At the r²SCAN level, Pt₆In₅B₂ (space group P6̄2m, No. 189) shows a states at Fermi level with spin-orbit coupling of 0.24 per eV per atom. At the r²SCAN+rVV10 with HSE06 band edges level, F on Cl's site in CsAgCl2 (space group Cmcm) (site 4c at 0 0.72 0.25) shows an emission width at 300 K (hole capture at charge -2) of 0.64 eV. At the r²SCAN level, Ca₃AgGa₃Sn₂ (space group P6̄2m, No. 189) shows an electrons per atom (filled shells, Sn 5s) of 1.5, a band centre from the Fermi level (filled shells, Sn 5s) of -7.38 eV, an electrons per atom (filled shells, Sn 5p) of 3.4 and a band centre from the Fermi level (filled shells, Sn 5p) of -2.18 eV. At the HSE06 level, the point defect Sb_Sn in perovskite SrSnO₃ (space group Pnma, No. 62) (remark: further charges may be stable) shows a transition level above valence band (+1/0) of 3.51 eV and a transition level below conduction band (+1/0) of 0.02 eV. According to HSE06, AgCoO₂ (space group P6₃/mmc, No. 194) has an electronic permittivity of 7.14, a refractive index of 2.67, a birefringence of 0.200, a reflectance below the gap of 0.207 and an electronic polarisability of 6.99 Å³ per formula unit. According to r²SCAN+rVV10, C₁₄H₁₀Cl₄Fe₂N₈ (space group P2₁/c, No. 14) has an elastic constant (C11) of 51.6 GPa, an elastic constant (C12) of 7.4 GPa, an elastic constant (C13) of 12.5 GPa, an elastic constant (C22) of 46.4 GPa, an elastic constant (C23) of 10.5 GPa and an elastic constant (C33) of 32.0 GPa. According to r²SCAN+U, ZnScCrO4 (space group Imma) has an energy above hull of 35 meV/atom and a density of 4.86 g/cm³. At the PBEsol level, Ga₃AlP₂Bi₂ (space group Amm2, No. 38) shows a lowest optical phonon at the zone centre (negative if imaginary) of 26.05 cm⁻¹, a mean lattice thermal conductivity at 300 K of 9.383 W/(m K) and a mean lattice thermal conductivity at 300 K with a single isotope of each element of 9.446 W/(m K). According to r²SCAN, La₂YO₃ (space group P3̄m1, No. 164) has a unscreened plasma energy of free electrons of 4.68 eV, a least unscreened plasma energy over polarisations of 4.57 eV, a lowest plasmon of 13.64 eV, a plasmonic quality −ε1/ε2 at 633 nm of 1.8, a sunlight absorbed by an opaque piece of 28 % and a daylight through a 10 nm film of 64 %. At the r²SCAN level, Ca₂YMgO (space group P4/mmm, No. 123) shows a field gradient Vzz (Ca) of 0.47 ×10²¹ V/m², a field gradient's asymmetry (Ca) of 0.52, a quadrupole coupling size (Ca) of 0.461 MHz, a highest NQR line (Ca) of 0.096 MHz, a field gradient Vzz (Y) of -12.3 ×10²¹ V/m² and a field gradient's asymmetry (Y) of 0.00. At the r²SCAN level, YAg (space group Pnma, No. 62) shows a nearest neighbours (Ag–Ag) of 2.96 Å and a nearest neighbours (Y–Ag) of 3.00 Å. According to r²SCAN with HSE06 band edges, A-type Y₂O₃ has a p type limit above valence band of 1.52 eV and a n type limit below conduction band of 0.08 eV. According to r²SCAN, Na₂(SH)I (space group P2₁/m, No. 11) has a gap slope with pressure of 163 meV/GPa, a calculated gap slope with log volume of -3.27 eV, a calculated least direct gap slope with log volume of -3.27 eV and a hydrostatic bulk modulus of 20.0 GPa. At the r²SCAN shifted to the HSE06 gap level, Dy₂O₂Te (space group I4/mmm, No. 139) (remark: 4f levels left out) shows a calculated onset above band gap of 1.28 eV, an onset of direct absorption at 10 per μm of 3.17 eV, a direct absorption at 589 nm of 0.00 per μm and an efficiency of an ideal solar cell 0.5 μm thick by direct absorption of 2.5 %. At the HSE06 level, the (F_O + W_Hf) complex in ordered Hf₀.₅Zr₀.₅O₂ (space group Pc, No. 7) (ordered alloy structure) shows a binding energy (positive if they attract) (F_O(+1) + W_Hf(+2) → F_O–W_Hf(+3)) of -0.41 eV, a binding energy (positive if they attract) (F_O(+1) + W_Hf(+1) → F_O–W_Hf(+2)) of -0.24 eV, a binding energy (positive if they attract) (F_O(+1) + W_Hf(0) → F_O–W_Hf(+1)) of 0.00 eV, a binding energy (positive if they attract) (F_O(+1) + W_Hf(-1) → F_O–W_Hf(0)) of 0.32 eV and a binding energy (positive if they attract) (F_O(+1) + W_Hf(-2) → F_O–W_Hf(-1)) of 0.62 eV. According to mTASK, ceria (CeO2) (space group Fm-3m) (-1.5% biaxial strain in the (110) plane) has a calculated smallest direct gap of 2.633 eV. Experiment gives unstrained CeO2 (fluorite, Fm-3m) a smallest direct gap of 3.37 eV (powder, diffuse reflectance). At the r²SCAN level, CdNiC₂O₆ (space group R3̄, No. 148) shows a hole mass (harmonic mean over directions) of 1.810 m_e and a largest spin moment on one atom of 1.714 μB. At the MACE-MPA-0 (machine-learned potential) level, PdAg₂S (space group Cmcm, No. 63) shows a bulk modulus of 71 GPa. At the r²SCAN + spin-orbit coupling level, conduction electrons in BaMgSi (space group Pnma, No. 62) (remark: The undoped crystal's own electrons and holes change the coefficient by 10 μV/K or more up to 10¹⁸ per cm³ at 300 K, up to 10¹⁹ at 600 K and up to 10²⁰ at 900 K, and the second set's often at heavier doping and lower temperature too. Those values, of which some even have their sign reversed, hang on the gap, and on giving electrons and holes the same relaxation time. r2SCAN usually makes a gap too narrow. HSE06 gives these bands a gap of 0.37 eV) shows a Seebeck coefficient at 300 K (doping 1e+18 per cm³) of -420 μV/K, a Seebeck coefficient at 300 K (doping 1e+19 per cm³) of -279 μV/K, a Seebeck coefficient at 300 K (doping 1e+20 per cm³) of -107 μV/K and a Seebeck coefficient at 300 K (doping 1e+21 per cm³) of -37 μV/K. According to PBEsol, CdAlPSe (space group R3m) (on the lattice of CdAlAsSe) (remark: without LO-TO splitting) has a highest zone-center phonon frequency of 363 cm⁻¹. At the r²SCAN level, Lu3Co (space group Pnma) shows a volume of 23.1 Å³ per atom. According to HSE06, LiCaAlBi₂ (space group P2/m, No. 10) has a net magnetic moment of 0.00 μB per atom. At the r²SCAN with HSE06 band edges level, the point defect Zr_Lu in zircon-type LuVO₄ (remark: further charges may be stable) shows a zero phonon line (hole capture at charge 0) of 3.66 eV, a relaxation energy (hole capture at charge 0) of 0.91 eV, a mean phonon energy (hole capture at charge 0) of 77 meV, a lower bound on the Huang Rhys factor (hole capture at charge 0) of 11.9, a classical barrier to nonradiative capture (hole capture at charge 0) of 2.08 eV and an emission peak if radiative (hole capture at charge 0) of 2.75 eV. According to r²SCAN, Cu₂(SeO₃)₂·H₂O (space group P2₁/c, No. 14) has a gap slope with pressure of 21.9 meV/GPa, a calculated gap slope with log volume of -0.89 eV, a calculated least direct gap slope with log volume of -0.90 eV, a log moment slope with log volume of 0.01 and a hydrostatic bulk modulus of 40.5 GPa. At the HSE06 + spin-orbit coupling level, Y₃AlC₃ (space group Pmma, No. 51) shows a undoped Seebeck coefficient (b, 300 K) of -6 μV/K, a undoped Seebeck coefficient (b, 600 K) of -7 μV/K and a undoped Seebeck coefficient (b, 900 K) of -5 μV/K. According to r²SCAN, W2Ru5BeB2 (space group P4/mbm) has a shear modulus of 183 GPa and a Young's modulus of 458 GPa. At the r²SCAN level, Ti₂Mn₂Fe₂GeSi (space group P4̄m2, No. 115) shows a states at the Fermi level of 0.54 per eV per atom. According to r²SCAN, Nb₄Sn₃ (space group I4/mmm, No. 139) has a shear modulus of 72 GPa and a Young's modulus of 186 GPa. According to r²SCAN, Tl4Mo5O17 (space group P-1) has an electrons per atom (filled shells, Tl 6s) of 1.9, a band centre from the valence band top (filled shells, Tl 6s) of -2.37 eV, an electrons per atom (filled shells, Tl 6p) of 0.5, a band centre from the valence band top (filled shells, Tl 6p) of -3.13 eV, an electrons per atom (filled shells, Mo 4d) of 3.4 and a band centre from the valence band top (filled shells, Mo 4d) of -4.36 eV. According to r²SCAN+rVV10 with HSE06 band edges, the point defect Mg_Cu in sulvanite Cu₃NbTe₄ (at the allowed chemical potentials that minimize its formation energy) (remark: further charges may be stable) has a formation energy with Fermi level in mid gap of 1.15 eV. According to r²SCAN, Sc₂Mg₃Zr₃ (space group Amm2, No. 38) has a volume of 23.1 Å³ per atom. At the PET-OMat-S (machine-learned potential) level, ZnSiN2 (space group R-3m) (remark: without LO-TO splitting) shows a highest zone-center phonon frequency of 709 cm⁻¹.